crystal; symmetry; case; experimental value; functional; result
Fe2 Mn1 Sn3; No. 65; double counting: fixed, kelvin: 600; -; r2SCAN+DMFT at 600 K with a fixed double counting, paramagnetic; "paramagnet's gap by DMFT 0.0 eV; paramagnet's largest lasting local moment along one axis by DMFT 2.83 μB; largest instantaneous local moment along one axis by DMFT 3.15 μB"
h-YMnO3; No. 185; double counting: following, kelvin: 600; YMnO3 (hexagonal, P63cm): optical gap 1.28 eV (single crystal, 298 K, absorption edge); r2SCAN+DMFT at 600 K, paramagnetic; "paramagnet's gap by DMFT 1.9 eV; paramagnet's largest lasting local moment along one axis by DMFT 3.87 μB; largest instantaneous local moment along one axis by DMFT 3.95 μB"
Ru3O8; P21/c; double counting: following, bands: pbesol, kelvin: 600; -; PBEsol+DMFT at 600 K, paramagnetic; "paramagnet's gap by DMFT 0.0 eV; mass enhancement by DMFT 1.30; electronic heat capacity coefficient γ by DMFT, per formula unit 22.7 mJ/(mol K²); paramagnet's largest lasting local moment along one axis by DMFT 0.35 μB; largest instantaneous local moment along one axis by DMFT 1.72 μB"
Co2 In3 Pd11 S2; No. 139; double counting: fixed, bands: pbesol, kelvin: 600; -; PBEsol+DMFT at 600 K with a fixed double counting, paramagnetic; "paramagnet's gap by DMFT 0.0 eV; mass enhancement by DMFT 1.48; electronic heat capacity coefficient γ by DMFT, per formula unit 32.7 mJ/(mol K²); paramagnet's largest lasting local moment along one axis by DMFT 0.56 μB; largest instantaneous local moment along one axis by DMFT 1.55 μB"
Fe4 Mn1 Ti1; No. 216; double counting: fixed, bands: r2scan, kelvin: 600; -; r2SCAN+DMFT at 600 K with a fixed double counting, paramagnetic; "paramagnet's gap by DMFT 0.0 eV; paramagnet's largest lasting local moment along one axis by DMFT 3.41 μB; largest instantaneous local moment along one axis by DMFT 3.61 μB"
S1 Ti2; No. 58; -; band gap 0 eV (metallic, no gap); r2SCAN+DMFT at 600 K with a fixed double counting, paramagnetic; "paramagnet's gap by DMFT 0.0 eV; mass enhancement by DMFT 1.20; electronic heat capacity coefficient γ by DMFT, per formula unit 4.9 mJ/(mol K²); largest instantaneous local moment along one axis by DMFT 1.63 μB; paramagnet's largest lasting local moment along one axis by DMFT 0.10 μB"
Co1 Fe3; No. 123; -; -; r2SCAN+DMFT at 600 K with a fixed double counting, paramagnetic; "paramagnet's gap by DMFT 0.0 eV; largest instantaneous local moment along one axis by DMFT 2.49 μB; paramagnet's largest lasting local moment along one axis by DMFT 2.08 μB"
Fe3 Ge2; No. 166; double counting: fixed, kelvin: 600; -; r2SCAN+DMFT at 600 K with a fixed double counting, paramagnetic; "paramagnet's gap by DMFT 0.0 eV; paramagnet's largest lasting local moment along one axis by DMFT 1.31 μB"
Mg1 N5 Ti2 V2; No. 12; u: 6.3, j: 0.7, double counting: fixed, bands: r2scan, kelvin: 600; -; r2SCAN+DMFT at 600 K with U = 6.3 eV, J = 0.7 eV and a fixed double counting, paramagnetic; "paramagnet's gap by DMFT 0.0 eV; paramagnet's largest lasting local moment along one axis by DMFT 0.78 μB; largest instantaneous local moment along one axis by DMFT 1.91 μB"
Al4 Mn1 Rh3; No. 229; double counting: fixed, bands: r2scan, kelvin: 600; -; r2SCAN+DMFT at 600 K with a fixed double counting, paramagnetic; "paramagnet's gap by DMFT 0.0 eV; paramagnet's largest lasting local moment along one axis by DMFT 1.09 μB; largest instantaneous local moment along one axis by DMFT 2.08 μB"
ThCr2Si2-type BaCo2As2; No. 139; double counting: fixed, bands: r2scan, kelvin: 600; BaCo2As2 (I4/mmm): band gap 0 eV (a metal, no gap); r2SCAN+DMFT at 600 K with a fixed double counting, paramagnetic; paramagnet's gap by DMFT 0.0 eV
Ba2 Cu3 O7 Sr1; No. 47; double counting: following, bands: pbesol, kelvin: 600; -; PBEsol+DMFT at 600 K, paramagnetic; "paramagnet's gap by DMFT 0.0 eV; mass enhancement by DMFT 1.31; electronic heat capacity coefficient γ by DMFT, per formula unit 7.5 mJ/(mol K²); paramagnet's largest lasting local moment along one axis by DMFT 0.13 μB; largest instantaneous local moment along one axis by DMFT 0.84 μB"
Mn1 Ru2; No. 63; double counting: fixed, bands: pbesol, kelvin: 600; -; PBEsol+DMFT at 600 K with a fixed double counting, paramagnetic; "paramagnet's gap by DMFT 0.0 eV; mass enhancement by DMFT 2.11; electronic heat capacity coefficient γ by DMFT, per formula unit 15.9 mJ/(mol K²); paramagnet's largest lasting local moment along one axis by DMFT 1.57 μB; largest instantaneous local moment along one axis by DMFT 2.63 μB"
HfNbMn4; R3m; double counting: fixed, bands: r2scan, kelvin: 600; -; r2SCAN+DMFT at 600 K with a fixed double counting, paramagnetic; "paramagnet's gap by DMFT 0.0 eV; paramagnet's largest lasting local moment along one axis by DMFT 1.05 μB; largest instantaneous local moment along one axis by DMFT 2.30 μB"
C3 Nb1 Ti2; No. 62; -; -; r2SCAN+DMFT at 600 K with a fixed double counting, paramagnetic; "paramagnet's gap by DMFT 0.0 eV; mass enhancement by DMFT 1.06; electronic heat capacity coefficient γ by DMFT, per formula unit 3.4 mJ/(mol K²); largest instantaneous local moment along one axis by DMFT 1.63 μB; paramagnet's largest lasting local moment along one axis by DMFT 0.07 μB"
Mn1 Pt2 Ti1; No. 123; -; -; PBEsol+DMFT at 600 K with a fixed double counting, paramagnetic; "paramagnet's gap by DMFT 0.0 eV; largest instantaneous local moment along one axis by DMFT 3.41 μB; paramagnet's largest lasting local moment along one axis by DMFT 3.14 μB"